Crystal; Space group; Case; Theory; Remark; Result; observed
monoclinic CaBO₂(OH); #14; -; r2SCAN meta-GGA; -; energy separation ΔE to the next valence band 0.01 eV; -
weberite-type Gd₃NbO₇; #20; (110) surface, outermost layer O, subsurface O, O and O, from the bulk band edges; r2SCAN meta-GGA; -; surface ionisation energy 6.74 eV; -
cubic CuNi₂Te₄; #227; -; r2SCAN meta-GGA; -; B_0 75 GPa; -
NiSeCl; Pmmn; -; r2SCAN+rVV10; -; DOS at E_F 0.32 per eV per atom; -
trigonal Ba₆PdPtIn; #149; -; r2SCAN meta-GGA; -; "In 5s PDOS per atom integrated over occupied states 1.8; In 5s-band center vs. E_F (occupied states) -5.11 eV; In 5p PDOS per atom integrated over occupied states 3.1; In 5p-band center vs. E_F (occupied states) -0.86 eV"; -
CdZnO2; R3m; neutral Zn-on-Cd antisite (site 2 of 2), 32-atom cell; r2SCAN meta-GGA; -; "average outward displacement of the defect's nearest neighbors -0.177 Å; maximum atomic displacement in the host lattice 0.211 Å"; -
orthorhombic Ag₂MgFeF₇; #74; -; r2SCAN+U; -; "band gap pressure coefficient -47.6 meV/GPa; calculated change in band gap per unit volumetric strain 3.78 eV; calculated rate of change of the minimum vertical gap with the natural logarithm of volume 4.08 eV; normalized volume derivative of the magnetic moment, (V/M)(dM/dV) 0.02; bulk modulus under hydrostatic loading 79.4 GPa"; -
orthorhombic Cs₂TlCl₃; #71; (001) plane strained biaxially by +1.5%, remaining dimensions unchanged; HSE06 hybrid DFT; -; min. optical phonon freq. at Γ (imag. as negative) -52.21 cm⁻¹; -
RbN3; P4/mmm; -; DFT (PBEsol); without LO-TO splitting; highest Γ-point phonon frequency 2123 cm⁻¹; RbN3 (I4/mcm): highest zone-centre phonon = 2008 cm⁻¹ (infrared)
orthorhombic YMgInTe₃; #63; -; HSE06 hybrid DFT; -; "calculated direct band gap 1.84 eV; calculated band gap in the presence of spin-orbit coupling 1.52 eV; calculated direct band gap with SOC 1.74 eV"; -
tetragonal C₂₄H₂₄BN; #121; -; r2SCAN+rVV10; -; "E above hull 188 meV per atom; cohesive energy 5.07 eV atom⁻¹; density 1.15 g/cm^3"; -
cubic CdRh₂In; #225; -; PET-OMAD-S (machine-learned potential); -; min. optical phonon freq. at Γ (imag. as negative) 152.8 cm⁻¹; -
trigonal LuInAl₂O₆; #164; -; r2SCAN+rVV10; -; formation energy -3.10 eV atom⁻¹; -
tetragonal Zn₂TeS; #122; -; an optimally tuned hybrid (PBE-based); -; "short-range HFX fraction α_SR (tuned) 33.6 %; spread Ω of the Wannier function used in the optimal tuning 3.60 Å²"; -
triclinic Gd₂MoO₃(SeO₃)₃; #2; absolute temperature 600 K; r2SCAN meta-GGA; -; "frequency below which phonons contribute 50% of κ_L 42 cm⁻¹; frequency below which phonons contribute 90% of κ_L 112 cm⁻¹"; -
orthorhombic NaCuMnSe₂S; #63; -; r2SCAN meta-GGA; -; "V_zz(Se) -12.1 ×10²¹ V/m²; Se-site field-gradient asymmetry parameter 0.15; V_zz(S) 7.03 ×10²¹ V/m²; S-site field-gradient asymmetry parameter 0.62; S quadrupolar coupling magnitude 11.8 MHz; maximum sulfur nuclear quadrupole resonance (NQR) frequency 6.26 MHz"; -
monoclinic RbLiTiSe₃; #15; -; r2SCAN+rVV10; -; "Li quadrupolar coupling magnitude 0.042 MHz; maximum lithium nuclear quadrupole resonance (NQR) frequency 0.024 MHz; V_zz(Ti) 0.97 ×10²¹ V/m²; Ti-site field-gradient asymmetry parameter 0.50; Ti quadrupolar coupling magnitude 5.80 MHz; maximum titanium nuclear quadrupole resonance (NQR) frequency 1.21 MHz"; -
CuNbO3; C2/m; Ni on Nb's site, site 4h at 0 0.2 0.5; r2SCAN with HSE06 band edges; -; "number of unpaired spins in charge state -2 1; number of unpaired spins in charge state -3 2"; -
MnPd6Pt; Fm-3m; -; r2SCAN with spin–orbit coupling; -; "m_orb(Mn) for M ∥ a 0.005 Bohr magnetons; m_orb(Pd) for M ∥ a 0.021 Bohr magnetons; m_orb(Pt) for M ∥ a 0.127 Bohr magnetons"; -
monoclinic CsTeSe₃; #14; nitrogen-on-selenium substitution (N_Se), 4e site (0.12, 0.6, 0.47); r2SCAN+rVV10 with HSE06 band edges; further charges may be stable; "number of unpaired spins in charge state 0 1; number of unpaired spins in charge state -1 0.00"; -
NbMnP; Pnma; -; r2SCAN meta-GGA; -; "one-dimensional r.m.s. amplitude of vibration of niobium atoms at 0 K 0.034 Å; one-dimensional r.m.s. amplitude of vibration of manganese atoms at 0 K 0.038 Å; one-dimensional r.m.s. amplitude of vibration of phosphorus atoms at 0 K 0.042 Å"; -
rhombohedral Cs₄La₃SmSe₈; #166; -; r2SCAN+rVV10; -; formation energy -2.08 eV atom⁻¹; -
tetragonal La₄RuBi₂; #139; -; r2SCAN+rVV10; -; average interband contribution to Im(ε) in the 800–2500 nm range 19; -
monoclinic In₃AlN₄; #8; -; HSE06 with spin–orbit coupling; -; "S (undoped, highest-σ direction, 900 K) -570 uV/K; zero-doping Seebeck coefficient at 900 K in the second most conductive principal direction -730 uV/K; Seebeck coefficient α without doping (third most conductive axis, T = 900 K) -645 uV/K"; -
hexagonal LaCuPb; #194; -; r2SCAN meta-GGA; -; average interband contribution to Im(ε) in the 800–2500 nm range 27; -
monoclinic Dy₂Fe₂Si₂C; #12; -; r2SCAN meta-GGA; -; μ_net without 4f moments 0.00 μB per formula unit; -
cubic TaMnCoAl; #216; -; DFT (PBEsol); -; formation energy -0.42 eV atom⁻¹; -
Ge2SeTe; R3m; (11-20) surface, 6.1 Å film; r2SCAN meta-GGA; -; calculated bandgap 0.90 eV; -
trigonal ScInW₂O₈; #164; -; r2SCAN+U shifted to the HSE06 gap; -; "refractive index extrapolated to infinite wavelength 1.92; high-frequency dielectric constant 3.67; refractive index at a wavelength of 589 nm 1.97; birefringence in the long-wavelength limit 0.029; 589 nm birefringence 0.024; Abbe value 26"; -
trigonal Sr₃Ga₃Ge₂TaO₁₄; #150; -; HSE06 hybrid DFT; -; calculated bandgap 5.38 eV; -
orthorhombic Li₂ScO₂F; #59; -; r2SCAN meta-GGA; -; "Sc 3d PDOS per atom integrated over occupied states 1.3; VBM-referenced center of mass of the occupied Sc 3d partial DOS -2.19 eV; O 2p PDOS per atom integrated over occupied states 5.1; VBM-referenced center of mass of the occupied O 2p partial DOS -1.59 eV; F 2p PDOS per atom integrated over occupied states 5.8; VBM-referenced center of mass of the occupied F 2p partial DOS -3.51 eV"; -
rhombohedral Mo₃N₂; #166; -; r2SCAN meta-GGA; -; B_0 340 GPa; -